DFT results

1. AgVBr4 in C2/c, no. 15: hybrid DFT (HSE06) computed smallest valence-to-conduction band separation at the same k-point 1.95 eV
2. MgCdSe2 in P-4m2, no. 115, point defect Va_Cd: r2SCAN+rVV10 with HSE06 band edges unpaired electron count at charge +2 0.00, unpaired electron count at charge -1 1, unpaired electron count at charge -2 0.00
3. Ba3Ir4Zn4 in I-43m, no. 217: DFT (r2SCAN) Ba 5d partial density of states at the Fermi level per eV per Ba atom 0.035, Ir 5d partial density of states at the Fermi level per eV per Ir atom 0.075, Zn 3d partial density of states at the Fermi level per eV per Zn atom 0.002
4. Rb3SiS3 in C2/m, no. 12: r2SCAN+rVV10 occupation n_4p per Rb atom 6.0, Rb 4p-band center vs. VBM (occupied states) -10.66 eV, occupation n_3p per Si atom 2.4, occupation n_3p per S atom 5.1, S 3p-band center vs. VBM (occupied states) -1.68 eV
5. Nb3Te4 in P6_3/m, no. 176, (21-30) face, outermost layer half a layer of Te, subsurface Nb, Te, Nb, Nb, Te, half a layer of Te, half a layer of Te, Te, Nb and Nb and, on the other side, outermost layer Nb, subsurface half a layer of Te, half a layer of Te, Nb, Te, Nb, Nb, Te, 2 Te, half a layer of Te and Te: r2SCAN+rVV10 average surface energy 0.80 J m⁻², half the trace of the mean surface stress tensor (tensile positive) 0.5 N/m
6. RbCdCl3 in Pnma, no. 62: r2SCAN+rVV10 shifted to the HSE06 gap refractive index na at 589 nm 1.77, b-axis refractive index at 589 nm 1.79, RI at 589 nm (along c) 1.78 [experiment: refractive index = 1.694 (powder, at 589 nm, least principal value, grain immersion in white light)]
7. ZrMoS4 in Cm, no. 8: optB86b-vdW formation energy per atom -1.19 eV per atom
8. TmRh3C in Pm-3m: DFT (r2SCAN) upper limit of the phonon spectrum 642 cm⁻¹, centroid of the phonon DOS 204 cm⁻¹, Debye temperature from the mean phonon frequency 392 K, width of the largest phonon bandgap 10 cm⁻¹, ZPVE 38.0 meV atom⁻¹, cV(298 K) 0.229 J/(g K)